Computed values

| compound | symmetry | system | expt. | method | remark | result |
|---|---|---|---|---|---|---|
| IrSb3 (iridium antimonide) | Im-3 | CB electrons | - | HSE06 with spin–orbit coupling | - | largest ratio of power factor to scattering time at 300 K with a thermopower of at least 100 μV/K in magnitude 18 ×10¹⁰ W/(m K² s) |
| KCd(NO2)3 | R3 | CB electrons | - | r2SCAN with spin–orbit coupling | The electrons are so heavy that they may hop rather than move in bands, which the calculation assumes | largest ratio of power factor to scattering time at 300 K 4.4 ×10¹⁰ W/(m K² s); largest ratio of power factor to scattering time at 600 K 3.5 ×10¹⁰ W/(m K² s); largest ratio of power factor to scattering time at 900 K 2.9 ×10¹⁰ W/(m K² s) |
| Sr2Zr3O8 (strontium zirconium oxide) | C2/m | - | - | r²SCAN | - | hole effective mass (harmonic mean over directions) 2.255 m_e |
| FeRuIrSi (iron ruthenium iridium silicide) | F-43m | - | - | r²SCAN | - | magnetization 1.03 T; P(EF) -70 % |
| AgZn2AlO4 (silver zinc aluminum oxide) | I-42m | - | - | r²SCAN | signs depend on the cell's orientation | second-order non-linear optical coefficient d14 21.7 pm/V |
| La2MgCu4Zn3 | P-4m2 | - | - | r²SCAN | - | 5d orbital population per La atom (occupied states) 2.6; lanthanum 5d band centre (filled states only, Fermi level at zero) -2.12 eV; 4f orbital population per La atom (occupied states) 0.2; lanthanum 4f band centre (filled states only, Fermi level at zero) -1.58 eV; 3d orbital population per Cu atom (occupied states) 9.8; copper 3d band centre (filled states only, Fermi level at zero) -3.15 eV |
| Li2Sn(OH)6 | P21/c | at 300 K | - | r²SCAN | - | phonon frequency below which 50% of the heat is carried 59 cm^-1; phonon frequency below which 90% of the heat is carried 152 cm^-1 |
| ordered Hf0.5Zr0.5O2 | I41md | - | - | r2SCAN+D3(BJ)-ATM | - | calculated largest eigenvalue gap in the neighborhood of the Fermi level 4.817 eV; calculated occupied-unoccupied gap 4.817 eV |
| melilite-type Ba2MgSi2O7 | - | p-type conduction | - | HSE06 with spin–orbit coupling | The holes are so heavy that they may hop rather than move in bands, which the calculation assumes | Seebeck coefficient (1e+18 cm⁻³ doping, 600 K) 823 μV/K; Seebeck coefficient (1e+19 cm⁻³ doping, 600 K) 624 μV/K; Seebeck coefficient (1e+20 cm⁻³ doping, 600 K) 426 μV/K; Seebeck coefficient (1e+21 cm⁻³ doping, 600 K) 227 μV/K |
| rock-salt SrO | - | - | volume 17.01 Å³/atom (diffraction) | r2SCAN0 | - | average volume per atom 17 Å^3/atom |
| Cs3Rb2LiSb2 (cesium rubidium lithium antimonide) | R-3m | - | - | r²SCAN | - | calculated smallest valence-to-conduction band gap at the same k-point 1.583 eV |
| CsYIn2I6 (cesium yttrium indium iodide) | R3 | - | - | r²SCAN | - | hole effective mass (harmonic mean over directions) 0.674 m_e; elastic constant C11 11.91 GPa; elastic constant C12 11.35 GPa; elastic constant C13 9.15 GPa; elastic constant C33 12.49 GPa; elastic constant C44 4.41 GPa |
| Ge-I | - | S(Ge)-O(i) | - | HSE | - | (2+/+) double donor level above the valence band 0.27 eV; (2+/+) double donor level below the conduction band 0.47 eV; (+/0) donor level above the valence band 0.43 eV; donor ionization energy (+/0) 0.32 eV |
| Ge2V2O7 | C2/c | - | - | r2SCAN+U | - | average spin moment per V atom including induced moments 2 μ_B |
| Ti3AlC2 (0001) grown on GaAs (111)A, fit 2 | - | - | - | r2SCAN+rVV10 | this method failed a lab check: work of separation | interface separation energy 2.94 J m⁻² |
| Mg-Fe-Ga compound MgFe6Ga6 | Immm | - | - | r²SCAN | - | C44 38.2 GPa; C55 75.8 GPa; C66 42.2 GPa |
| antiperovskite Ti3AlN | - | neutral point defect V(N), N-rich | - | r²SCAN | - | ΔEf 3.7 eV |
| MgZn2SeTe2 | Imm2 | +2.25% shear strain between [100] and [010] | - | GGA-PBEsol | without LO-TO splitting | highest Γ-point phonon frequency 271 cm^-1 |
| Na2CaUF8 | I-4m2 | - | - | HSE | - | max. abs. magnetic moment per U atom (within atomic spheres) 1.71 μ_B |
| monoclinic NbO(PO4) | P21/c | - | - | r²SCAN | - | calculated minimum direct energy gap 3.09 eV |
| Mn3AuN (manganese gold nitride) | Pm-3m | - | - | r²SCAN | - | dν/dP of the highest-wavenumber mode 7.2 cm-1/GPa; −∂ln ν/∂ln V for the topmost phonon mode 1.78; lowest mode Grüneisen parameter γi, excluding modes below 50 cm-1 1.13; K0 148 GPa |
| ordered In0.75Ga0.25N | Pmn21 | carriers: electrons | - | HSE06 with spin-orbit coupling where it matters, over all directions | - | average electron effective mass 0.11 m_e |
| beta-MnNi | - | - | - | GGA-PBEsol | - | total magnetic moment per atom 2.1 μ_B/atom |
| Yb3GeO | Pnma | - | - | r²SCAN | - | unscreened plasma frequency 0.87 eV; √⟨v_F²⟩ 1.75 ×10⁵ m/s; λ × ρ0 138 ×10⁻¹⁶ Ω m²; lowest free-carrier plasma energy 0.87 eV; Drude plasma energy (maximum over directions) 0.88 eV; resistivity × MFP along the best axis 137 ×10⁻¹⁶ Ω m² |